First-principles data

| Formula | Space group | Case | Method | Remark | Result | experiment |
|---|---|---|---|---|---|---|
| monoclinic Sr$_2$MgIr$_2$ | C2/c, monoclinic | - | r2SCAN | - | crystal density 7.98 g/cm³ | - |
| orthorhombic ErCoGe | Pnma, orthorhombic | - | r2SCAN | - | μ$_{net}$ without 4f moments 0.00 μB per formula unit | - |
| orthorhombic BaSm$_2$NiO$_5$ | Immm, orthorhombic | - | r2SCAN+U | - | barium 5p occupation number per atom 5.9; centroid of the occupied Ba 5p PDOS (E$_{VBM}$ = 0) -11.85 eV; samarium 5d occupation number per atom 1.3; centroid of the occupied Sm 5d PDOS (E$_{VBM}$ = 0) -2.89 eV; nickel 3d occupation number per atom 8.2; centroid of the occupied Ni 3d PDOS (E$_{VBM}$ = 0) -2.86 eV | - |
| monoclinic Na$_3$PaSn$_2$S$_6$ | C2/m, monoclinic | - | r2SCAN | without LO-TO splitting | highest phonon wavenumber at q = 0 (without LO–TO splitting) 320 cm^-1 | - |
| cubic NaAu$_2$(100) surface | Fd$\bar{3}$m, cubic | terminated by a half-occupied layer of Na over 2 Au | r2SCAN | - | E$_{vac}$ − E$_F$ 3.63 eV | - |
| ZnSnAs$_{1.25}$P$_{0.75}$ | I$\bar{4}$2d, tetragonal | randomly mixed alloy | r2SCAN+rVV10 | - | volume per atom 23.9 Å³/atom | - |
| rhombohedral K$_2$CoBr$_6$ | R$\bar{3}$m, rhombohedral | - | r2SCAN+U+rVV10 | - | magnetic moment per atom 0.11 μB per atom | - |
| tetragonal Ba$_2$Pt$_3$AgZn$_4$ | P$\bar{4}$m2, tetragonal | - | r2SCAN | - | total DOS at the Fermi energy calculated with SOC 0.36 per eV per atom | - |
| tetragonal Zr$_2$Ge | I4/mcm, tetragonal | - | PET-OMat-S (machine-learned potential) | - | elastic modulus C$_{44}$ 96.50 GPa; VRH Poisson's ratio 0.216; longitudinal wave speed c$_L$ in a polycrystal 5.748 km s⁻¹; transverse wave speed c$_T$ in a polycrystalline solid 3.460 km s⁻¹; Debye temperature from elastic constants 418.9 K | - |
| tetragonal Sr$_2$Ir$_4$SnAs$_3$ | P$\bar{4}$m2, tetragonal | - | r2SCAN | - | ω$_p$ 3.60 eV; Fermi velocity v$_F$ (rms) 5.29 ×10⁵ m/s; ρλ 20.8 ×10⁻¹⁶ Ω m²; minimum plasma frequency 2.79 eV; plasma frequency along the direction where it is highest 3.94 eV; figure of merit ρλ along the optimal transport axis 17.5 ×10⁻¹⁶ Ω m² | - |
| monoclinic Mn$_2$P$_3$O$_{10}$ | P2$_1$/m, monoclinic | - | r2SCAN+U | - | formation energy relative to the convex hull 30 meV atom⁻¹; crystal density 3.38 g/cm³ | - |
| orthorhombic hafnium germanate (HfGeO$_4$) | Cmmm, orthorhombic | -1.2% biaxial strain in the (100) plane | PBEsol | - | volume per atom 10.8 Å³/atom | unstrained HfGeO4 (I41/a): volume 10.34 Å³/atom (diffraction) |
| monoclinic HgZnP$_2$O$_7$ | C2, monoclinic | - | r2SCAN + spin-orbit coupling | - | r²SCAN energy gap with spin-orbit interaction 2.65 eV | - |
| orthorhombic Y$_2$ScSbO$_7$ | Imma, orthorhombic | - | r2SCAN | - | average energy of the polar longitudinal-optic modes 66 meV | - |
| hexagonal BaAgAs | P6$_3$/mmc, hexagonal | hole carriers | HSE06 + spin-orbit coupling | - | largest ratio of power factor to scattering time at 300 K 3.8 ×10¹⁰ W/(m K² s); largest ratio of power factor to scattering time at 600 K 13 ×10¹⁰ W/(m K² s); largest ratio of power factor to scattering time at 900 K 23 ×10¹⁰ W/(m K² s) | - |
| orthorhombic CsCe$_2$Se$_6$ | Immm, orthorhombic | - | r2SCAN+rVV10 | - | V$_{zz}$ at the Cs nucleus -5.07 ×10²¹ V/m²; η$_Q$(Cs) 0.31; magnitude of e²qQ/h at the Cs site 0.420 MHz; highest Cs NQR frequency 0.089 MHz | - |
| triclinic Rb$_{13}$Fe$_{17}$O$_{32}$ | P1, triclinic | - | r2SCAN+U | - | E$_{form}$ -1.72 eV atom⁻¹ | - |
| orthorhombic Nb$_2$Co$_2$GeGa | Pmc2$_1$, orthorhombic | on the lattice of Nb2Co2GeSi | SG4 | - | density of electronic states g(E) within roughly 0.4 eV on either side of the Fermi level 0.702 states/eV per atom | - |
| cubic TiIrZnAl | F$\bar{4}$3m, cubic | at 600 K | r2SCAN | - | 50% thermal conductivity accumulation frequency at 100 nm grain size 76 cm^-1; 90% thermal conductivity accumulation frequency at 100 nm grain size 278 cm^-1 | - |
| tetragonal AgAuSe$_2$(104) surface | P4$_2$/mmc, tetragonal | - | r2SCAN | perhaps lowered by a distortion | surface energy 0.41 J/m2 | - |
| zinc fluoride (100)/iron monosilicide (100) interface | - | - | r2SCAN+rVV10 | - | work of separation 1.01 J/m2; shortest interatomic distance across the interface 1.70 Å; interfacial dipole shift 1.65 eV | - |
| monoclinic NiPdO$_3$ | P2$_1$/c, monoclinic | - | r2SCAN+U | - | E$_{form}$ -0.83 eV atom⁻¹ | - |
| cubic HfTaF$_6$ | Fm$\bar{3}$m, cubic | - | PBEsol | doubtful: a missing or small moment may come from starting with too little spin, or none | lowest zone-centre optic mode frequency (negative when imaginary) 88.40 cm^-1 | - |
| KGeP | R3m | - | PBEsol | - | B$_0$ 39 GPa | - |